First-principles data

DFT-r2SCAN run on Cu2GaAlS3Se in P1 finished: hole eff. mass (directional harmonic avg.) = 0.554 mₑ
HSE06 + spin-orbit coupling run on Pb4Zr3TiO12 in I4mm, electrons finished: maximum S²σ/τ at 300 K = 2.4 ×10¹⁰ W/(m K² s), maximum S²σ/τ at 600 K = 6.8 ×10¹⁰ W/(m K² s), maximum S²σ/τ at 900 K = 13 ×10¹⁰ W/(m K² s)
r2SCAN+rVV10 run on Rb₂PbNp₂Se₆ in C2/m, monoclinic finished: convex hull distance ΔE_hull = 0.0 meV atom⁻¹, cohesive energy per atom = 4.25 eV atom⁻¹, mass density = 5.90 g/cm3, heat of formation with spin-orbit effects included = -1.428 eV atom⁻¹
DFT (LDA) run on Ga2AlN3 in I-4m2 finished: calculated smallest direct gap = 2.571 eV; vs experiment: Ga2AlN3 (alloy, P63mc): band gap 4.09 eV (film, photoluminescence peak)
DFT-r2SCAN run on double perovskite Sr₂InOsO₆ finished: MFA critical temperature T_c = 34 K, Curie–Weiss θ = -95 K
DFT-r2SCAN run on beta-HgS in F-43m, Bi substituting for S, 1 in 16 finished: cell parameter a = 5.977 Å, avg. dopant–NN distance (4 neighbors) = 2.781 Å, change in cell volume per atom = 2.465 %
r2SCAN+rVV10 run on RbPbCl3 in R-3 finished: electron effective mass m_n* (density of states) = 0.87 mₑ, effective density of states for electrons at T = 300 K = 2e+19 cm^-3, ΔE to next CB = 1.06 eV, effective mass (holes) = 5.6 mₑ, hole density-of-states effective mass = 4.3 mₑ, effective density of states for holes at T = 300 K = 2.2e+20 cm^-3
r2SCAN+U run on CrVMoO₆ in P4₂nm, tetragonal finished: B/G = 2.01, longitudinal acoustic velocity = 8.83 km s⁻¹, shear wave velocity = 4.83 km s⁻¹, mean acoustic wave velocity = 5.38 km s⁻¹, Debye temperature = 736 K, minimum lattice contribution to the thermal conductivity = 2.2 W m⁻¹ K⁻¹
DFT-r2SCAN run on SrLaCuOsO6 in P1 finished: electron effective mass m_n* (density of states) = 7.4 mₑ, effective density of states for electrons at T = 300 K = 5e+20 cm^-3, energy of the next same-spin conduction band above the lowest conduction band = 0.54 eV, effective mass (holes) = 3.1 mₑ, hole density-of-states effective mass = 4.7 mₑ, effective density of states for holes at T = 300 K = 2.5e+20 cm^-3
r2SCAN + spin-orbit coupling run on Sc5Co2PtIn2 in P4/mbm finished: orbital moment of Co for c-axis magnetisation = 0.029 μ_B, local orbital moment on Co for spin quantisation along the a axis = 0.034 μ_B
r2SCAN+rVV10 run on glassy Se-Ge-In (25 at.% Ge and 13 at.% In, balance Se) (remark: a learned potential made the glass) finished: electronic dielectric constant = 7.56, static relative permittivity = 15.5
vdW-DF2 run on Sr₂CaMg₆Sb₆ in P3̄1m, trigonal finished: cell volume per atom = 31.7 Å³/atom